formula  space group  case  lab value  theory  remark  formation enthalpy [eV atom⁻¹]
Ag1 Au1 Sn4  P2/m, no. 10  -  -  PET-OMAD-S (machine-learned potential)  -  -0.08
C1 N2 Ta2 W1  Cm, no. 8  -  -  HSE06  doubtful: it includes the strain energy of another functional's geometry  -0.86
Ge1 Pt1 Ru1 Si1  Pmc2₁, no. 26  -  -  MACE-MPA-0 (machine-learned potential)  -  -0.51
Ir4 Nb3 V1  P2/m, no. 10  -  -  r2SCAN  -  -0.56
Al2 Ca1 Ni3  P6/mmm, no. 191  -  -  r2SCAN  -  -0.47
Al4 Ga1 N5  Imm2, no. 44  -  -  N12  -  -1.09
Cd1 Mg1 S2 Se2 Zn2  Cm, no. 8  -  -  MACE-MPA-0 (machine-learned potential)  -  -0.85
Br2 Ca2 Te1  P-3m1, no. 164  -  -  HSE06+D3  -  -2.11
Al3 O6 Sb1  Cmc2₁, no. 36  -  -  r2SCAN  -  -2.83
CsVO3  Pbcm  -  -  revPBE+D3  -  -2.25
Mg1 Sn2 Te4  C2/m, no. 12  -  -  r²SCAN+rVV10  -  -0.42
Cl8 Ti2 Tl1  P-1, no. 2  -  -  r²SCAN+U+rVV10  -  -1.59
Ag1 Ga1 O1 S1  P2₁/c, no. 14  -  -  r2SCAN  -  -1.01
Bi1 Mg2 O6 V1  Pnma, no. 62  -  -  revPBE+D3  -  -2.23
Cd6 S5 Te1  Cm, no. 8  -  -  LDA  doubtful: it includes the strain energy of another functional's geometry  -0.46
TcC₄H₆S₄  C2/m, no. 12  -  -  r²SCAN+rVV10  -  -0.14
MnP-type rhodium germanide  -  -  formation enthalpy -113.8 kJ/mol (direct synthesis calorimetry)  revTPSS  -  -0.60
GePb2Te3  P-3m1  -  -  PBEsol  -  -0.26
monoclinic sodium hexafluoroscandate  -  -  -  r2SCAN  -  -3.54
Al1 Ga1 P1 Zr6  P-6, no. 174  -  -  r2SCAN  -  -0.74
magnesium orthosilicate (Mg₂SiO₄)  Fddd, no. 70  -  Mg2SiO4 (forsterite, Pnma): formation enthalpy -3.2236 eV/atom (298.15 K)  r2SCAN  -  -2.98
As2 Au1 Ga3 Te2  P-4m2, no. 115  -  -  r2SCAN  -  -0.32
Ac1 Ga2 Ni1  Cmmm, no. 65  -  -  r2SCAN  -  -0.59
As1 N1 Nb1 Ta1  Pmm2, no. 25  -  -  PBEsol  -  -0.67
Fe2CoPd3  Cmmm  -  -  r2SCAN  -  -0.09
D88 pentatitanium trisilicide  -  -  formation enthalpy -139 kcal/mol (298 K)  PBEsol  -  -0.83
Hf1 Ni3  Pm-3m, no. 221  -  Hf1 Ni3 (P63/mmc): formation enthalpy -200 kJ/mol  SCAN  -  -0.52
rock-salt ScAs  Fm-3m  -  formation enthalpy -268 kJ/mol (298 K)  r²SCAN+rVV10  -  -1.61
Br1 La1 Se1  Pnma, no. 62  -  -  MACE-MPA-0 (machine-learned potential)  -  -2.04
Cl1 F4 Li1  I-4, no. 82  -  -  r2SCAN  -  -1.46
La4 O4 Se3  Amm2, no. 38  -  -  r2SCAN  -  -3.13
gallium sesquisulfide (Ga₂S₃)  Cmc2₁, no. 36  sheet, 1-layer slab  -  LDA  doubtful: it includes the strain energy of another functional's geometry  -0.72